Simulation summary

- orthorhombic Br₂CdI₂K₂ [Ama2]: HSE06 computed VBM–CBM gap 4.26 eV
- alpha-magnesium arsenide: HSE06 computed VBM–CBM gap 2.05 eV; vs measured: band gap = 2.6 eV (cubic)
- cubic FeGaMnW [F-43m]: LDA computed VBM–CBM gap 0.00 eV
- BaSr3Pd [I4mm]: r²SCAN+rVV10 computed VBM–CBM gap 0.00 eV
- Mn3Pt [Pm-3m], +3% biaxial strain in the (110) plane: HSE06 computed VBM–CBM gap 0.00 eV; vs measured: unstrained Mn3Pt (cubic L1_2, Pm-3m): band gap = 0 eV (metallic, no gap)
- monoclinic F₇SmZr [P2₁/c]: r2SCAN (remark: 4f levels left out) computed VBM–CBM gap 7.09 eV
- cubic K₂NpO₆Sn [Fm-3m]: HSE06 computed VBM–CBM gap 3.30 eV
- tetragonal ClInO₃Sr₂ [P4/nmm], with the lattice vectors of Ba₂InO₃Cl: HSE06 computed VBM–CBM gap 3.43 eV
- orthorhombic Bi₆Cu₃IS₁₀ [Pnma], at the r²SCAN equilibrium geometry: PBE0 computed VBM–CBM gap 2.01 eV
- rhombohedral Ce₃K₄S₈Ti [R-3m]: HSE06 computed VBM–CBM gap 2.15 eV
- monoclinic AcC₂LiN₄ [P2₁/m]: r2SCAN computed VBM–CBM gap 3.73 eV
- tetragonal Ga₄Sb₂SeSn [I-42m]: HSE06 computed VBM–CBM gap 0.67 eV
- Ba2Sr2MnFeTaWO12 [R3]: HSE06 computed VBM–CBM gap 2.08 eV
- selenate jarosite Fe₃H₆O₁₄RbSe₂: HSE06 computed VBM–CBM gap 3.29 eV
- monoclinic As₆GaInY₄ [Cm]: r²SCAN+SOC computed VBM–CBM gap 0.00 eV
- tetragonal ordered Mg₀.₄Zn₀.₆Se [I-4m2], (100) facet, 6.1 Å thick: HISS computed VBM–CBM gap 3.26 eV
- rhombohedral NS₃Se₄Y₈ [R-3m]: r2SCAN computed VBM–CBM gap 0.00 eV
- Ru3Co2Al5 [R-3m], at 3 GPa: LAK computed VBM–CBM gap 0.00 eV
- rhombohedral FeLiO₆Sm₂ [R-3]: HSE06 (remark: 4f levels left out) computed VBM–CBM gap 2.65 eV
- BaTi2SnO6 [P4/mmm]: rMS-RPBEl computed VBM–CBM gap 1.69 eV
- trigonal AcLiO₈S₂ [P-3m1]: HSE06 computed VBM–CBM gap 7.35 eV
- orthorhombic BaH₂I [Amm2]: r²SCAN+rVV10 computed VBM–CBM gap 3.53 eV
- tetragonal CuMg₇O₈ [P4/mmm]: LDA computed VBM–CBM gap 0.00 eV
- rhombohedral strontium cyanate [R3c]: HSE06 computed VBM–CBM gap 5.38 eV